DFT results

Task: estimate the r²SCAN result for tetragonal Ru₅Si₄Zn [P4/mmm].
Answer: convex hull distance ΔE_hull 5 meV per atom, cohesive energy (E_coh) 5.74 eV/atom, density of states at the Fermi level 0.31 per eV per atom, unrenormalized Sommerfeld coefficient γ0 7.3 mJ/(mol K²) and mass density 9.03 g/cm³

Task: estimate the PBEsol result for B20 CoSi.
Answer: lowest optical-branch frequency at the BZ center (negative for an imaginary mode) 202.8 cm⁻¹, orientation-averaged linear thermal expansion coefficient αL(300 K) 8.270 ×10⁻⁶ K⁻¹, Grüneisen γ(300 K) 1.815, isobaric heat capacity at room temperature 42.68 J/(mol K) and entropy at 298.15 K 40.18 J/(mol K)
Measurements on it find a linear thermal expansion coefficient of 11.1 10⁻⁶/K (293 to 1073 K), a heat capacity of 43.6 J/(mol K) (298 K) and a standard entropy of 10.3 cal/(mol K) (single crystal, 298 K).

Task: estimate the r²SCAN result for orthorhombic Au₄MgZr [Cmmm].
Answer: convex hull distance ΔE_hull 0.0 meV per atom, cohesive energy (E_coh) 4.13 eV/atom, density of states at the Fermi level 0.33 per eV per atom, unrenormalized Sommerfeld coefficient γ0 4.68 mJ/(mol K²), mass density 13.79 g/cm³ and DFT+SOC formation energy -0.638 eV/atom

Q: What does PBEsol+DMFT give for orthorhombic GeTiZr [Ima2] (on the lattice of TiNbGe) (remark: doubtful: differences from other cells or methods may come from unequal k-meshes, smearings or other settings)?
A: The linear specific heat coefficient γ is 4.398 mJ/(mol K²).

Q: What does PBEsol+DMFT give for orthorhombic AuCCoY₂ [Cmmm]?
A: The linear specific heat coefficient γ is 6.110 mJ/(mol K²).

Q: What does PBEsol+DMFT give for monoclinic Al₂NiPt [Cm]?
A: The linear specific heat coefficient γ is 2.072 mJ/(mol K²).

Task: estimate the r²SCAN result for monoclinic Au₂PdRhSr₈ [P2/m].
Answer: convex hull distance ΔE_hull 16 meV per atom, cohesive energy (E_coh) 3.01 eV/atom, density of states at the Fermi level 0.62 per eV per atom, unrenormalized Sommerfeld coefficient γ0 17.5 mJ/(mol K²), mass density 4.58 g/cm³ and DFT+SOC formation energy -0.447 eV/atom

Task: estimate the r²SCAN result for tetragonal CdZr₂ [I4/mmm].
Answer: Cv(50 K) 30.0 J/(mol K), Cv(100 K) 56.7 J/(mol K), Cv(200 K) 69.6 J/(mol K), Cv(298 K) 72.3 J/(mol K), Cv(600 K) 74.1 J/(mol K) and Cv(1000 K) 74.7 J/(mol K)

Task: estimate the r²SCAN result for Mg3Ta2Al18 [Fd-3m].
Answer: convex hull distance ΔE_hull 0.0 meV per atom, cohesive energy (E_coh) 3.86 eV/atom, density of states at the Fermi level 0.33 per eV per atom, unrenormalized Sommerfeld coefficient γ0 17.9 mJ/(mol K²), mass density 3.83 g/cm³ and DFT+SOC formation energy -0.135 eV/atom

Task: estimate the PBEsol+DMFT result for orthorhombic CCoFeMnSc [Pmmm].
Answer: linear specific heat coefficient γ 48.230 mJ/(mol K²)

Task: estimate the r²SCAN result for tetragonal AgInLa₆ [I4/mmm].
Answer: convex hull distance ΔE_hull 48 meV per atom, cohesive energy (E_coh) 3.82 eV/atom, density of states at the Fermi level 0.99 per eV per atom, unrenormalized Sommerfeld coefficient γ0 18.64 mJ/(mol K²) and mass density 6.71 g/cm³

Task: estimate the r2SCAN+rVV10 result for tetragonal Ni₂Se₄W [I4̄2m].
Answer: vibrational entropy at 50 K 42.7 J/(mol K), vibrational entropy at 100 K 102.2 J/(mol K), vibrational entropy at 200 K 194.6 J/(mol K), vibrational entropy at 298 K 257.6 J/(mol K), vibrational entropy at 600 K 375.9 J/(mol K) and vibrational entropy at 1000 K 464.1 J/(mol K)

Task: estimate the PBEsol+DMFT result for orthorhombic AlB₂Fe₂ [Cmmm] (+5.4% shear strain between [100] and [001]).
Answer: linear specific heat coefficient γ 24.970 mJ/(mol K²)

Task: estimate the r²SCAN result for tetragonal Al₄Fe₅Ti [P4/mmm].
Answer: convex hull distance ΔE_hull 91 meV per atom, cohesive energy (E_coh) 4.44 eV/atom, density of states at the Fermi level 0.50 per eV per atom, unrenormalized Sommerfeld coefficient γ0 11.8 mJ/(mol K²) and mass density 5.83 g/cm³

Q: What does PBEsol+DMFT give for NiCu2 [I4/mmm]?
A: The linear specific heat coefficient γ is 6.555 mJ/(mol K²).

Q: What does r²SCAN give for SrMgAg2Ge [Imm2]?
A: The convex hull distance ΔE_hull is 78 meV per atom, the cohesive energy (E_coh) is 2.94 eV/atom, the density of states at the Fermi level is 0.43 per eV per atom, the unrenormalized Sommerfeld coefficient γ0 is 5.10 mJ/(mol K²) and the mass density is 5.75 g/cm³.

Q: What does r²SCAN give for tetragonal Bi₂NiZr₄ [I4/mcm]?
A: The convex hull distance ΔE_hull is 57 meV per atom, the cohesive energy (E_coh) is 5.00 eV/atom, the density of states at the Fermi level is 0.84 per eV per atom, the unrenormalized Sommerfeld coefficient γ0 is 13.86 mJ/(mol K²), the mass density is 8.64 g/cm³ and the DFT+SOC formation energy is -0.410 eV/atom.

Task: estimate the r²SCAN result for RhGa5 [Cmcm].
Answer: convex hull distance ΔE_hull 40 meV per atom, cohesive energy (E_coh) 3.55 eV/atom, density of states at the Fermi level 0.36 per eV per atom, unrenormalized Sommerfeld coefficient γ0 5.04 mJ/(mol K²) and mass density 7.29 g/cm³

Task: estimate the r²SCAN result for alpha-quartz O₂Si [P3₂21].
Answer: in-plane (⊥ c) coefficient of linear thermal expansion at room temperature 12.45 ×10⁻⁶ K⁻¹, Grüneisen γ(300 K) 0.641, isobaric heat capacity at room temperature 44.37 J/(mol K) and entropy at 298.15 K 41.64 J/(mol K)
When it is measured, the linear thermal expansion coefficient is 14 10⁻⁶/K (quartz, in the basal plane, typical value), the Grüneisen parameter is 0.69 (α-quartz, single crystal, 298 K), the heat capacity is 44.7 J/(mol K) (α-quartz, 293 K) and the standard entropy is 41.8 J/(mol K) (quartz, 298 K, third-law calorimetry).

Task: estimate the r²SCAN result for Ti3Ni4Ge2Si2 [Immm].
Answer: convex hull distance ΔE_hull 12 meV per atom, cohesive energy (E_coh) 5.25 eV/atom, density of states at the Fermi level 0.15 per eV per atom, unrenormalized Sommerfeld coefficient γ0 3.8 mJ/(mol K²) and mass density 6.64 g/cm³

Task: estimate the r²SCAN result for tetragonal As₂CaPd₂ [I4/mmm].
Answer: superconducting energy gap 0.18 meV, spread in the pairing gap Δ 66 %, superconducting London penetration depth 50 nm, coherence length 510 nm, renormalized Sommerfeld coefficient γ0(1 + λep) 6.6 mJ/(K² mol of formula units) and N_↑(EF) + N_↓(EF) 0.35 per eV per atom
In experiments on it, the Sommerfeld coefficient is 6.5 mJ/(mol K²) (from 0.45 to 4.5 K, from the normal-state heat capacity, on a single crystal).

Q: What does r2SCAN+rVV10 give for rhombohedral AmLi₃Te₃ [R3̄]?
A: The convex hull distance ΔE_hull is 66 meV per atom, the cohesive energy (E_coh) is 3.35 eV/atom, the density of states at the Fermi level is 0.40 per eV per atom, the unrenormalized Sommerfeld coefficient γ0 is 6.58 mJ/(mol K²), the mass density is 5.42 g/cm³ and the DFT+SOC formation energy is -1.217 eV/atom.

Task: estimate the r²SCAN result for hexagonal Al₅PdY₃ [P6̄2m].
Answer: convex hull distance ΔE_hull 0.0 meV per atom, cohesive energy (E_coh) 4.53 eV/atom, density of states at the Fermi level 0.29 per eV per atom, unrenormalized Sommerfeld coefficient γ0 6.12 mJ/(mol K²) and mass density 4.55 g/cm³

Task: estimate the r²SCAN result for monoclinic Er₂Sc₃Tb₆Y [C2/m].
Answer: convex hull distance ΔE_hull 77 meV per atom, density of states at the Fermi level 1.39 per eV per atom, unrenormalized Sommerfeld coefficient γ0 39.2 mJ/(mol K²), mass density 6.89 g/cm³ and net magnetisation without the 4f contribution 0.86 μB per formula unit

Task: estimate the r²SCAN result for Chevrel phase LiMo₆Se₈.
Answer: convex hull distance ΔE_hull 25 meV per atom, cohesive energy (E_coh) 4.40 eV/atom, density of states at the Fermi level 0.64 per eV per atom, unrenormalized Sommerfeld coefficient γ0 22.6 mJ/(mol K²) and mass density 6.43 g/cm³

Q: What does r²SCAN give for orthorhombic Ge₃La₃Pd₂ [Cmcm]?
A: The convex hull distance ΔE_hull is 0.0 meV per atom, the cohesive energy (E_coh) is 4.96 eV/atom, the density of states at the Fermi level is 0.43 per eV per atom, the unrenormalized Sommerfeld coefficient γ0 is 8.08 mJ/(mol K²) and the mass density is 7.29 g/cm³.

Task: estimate the r²SCAN result for Li2CaIn [Fm-3m].
Answer: convex hull distance ΔE_hull 0.0 meV per atom, cohesive energy (E_coh) 2.26 eV/atom, density of states at the Fermi level 0.65 per eV per atom, unrenormalized Sommerfeld coefficient γ0 6.16 mJ/(mol K²) and mass density 3.18 g/cm³

Task: estimate the r²SCAN result for rhombohedral Ru [R3̄m].
Answer: convex hull distance ΔE_hull 42 meV per atom, cohesive energy (E_coh) 6.25 eV/atom, density of states at the Fermi level 0.82 per eV per atom, unrenormalized Sommerfeld coefficient γ0 1.93 mJ/(mol K²) and mass density 12.41 g/cm³
When Ru (P63/mmc) is measured, the Sommerfeld coefficient is 3 mJ/(mol K²). When Ru (hcp, P63/mmc) is measured, the density is 12.3 g/cm³ (293 K). When Ru (hexagonal, P63/mmc) is measured, the cohesive energy is 6.74 eV per atom.

Task: estimate the r²SCAN result for SrAg2GeS4 [I222].
Answer: vibrational entropy at 50 K 52.8 J/(mol K), vibrational entropy at 100 K 123.2 J/(mol K), vibrational entropy at 200 K 227.2 J/(mol K), vibrational entropy at 298 K 298.4 J/(mol K), vibrational entropy at 600 K 432.0 J/(mol K) and vibrational entropy at 1000 K 532.8 J/(mol K)

Q: What does r²SCAN give for Ta4C2SbP [P-6m2]?
A: The convex hull distance ΔE_hull is 105 meV per atom, the cohesive energy (E_coh) is 7.22 eV/atom, the density of states at the Fermi level is 0.42 per eV per atom, the unrenormalized Sommerfeld coefficient γ0 is 7.84 mJ/(mol K²), the mass density is 12.81 g/cm³ and the DFT+SOC formation energy is -0.592 eV/atom.

Task: estimate the PBEsol+DMFT result for La2CoNiCu2Si4 [P4mm] (1 + 1 superlattice).
Answer: linear specific heat coefficient γ 11.37 mJ/(mol K²)

Q: What does r²SCAN give for tetragonal Ba₃O₅Sc₂Se [P4/mmm]?
A: The vibrational entropy at 50 K is 33 J/(mol K), the vibrational entropy at 100 K is 101 J/(mol K), the vibrational entropy at 200 K is 219 J/(mol K), the vibrational entropy at 298 K is 308 J/(mol K), the vibrational entropy at 600 K is 484 J/(mol K) and the vibrational entropy at 1000 K is 620 J/(mol K).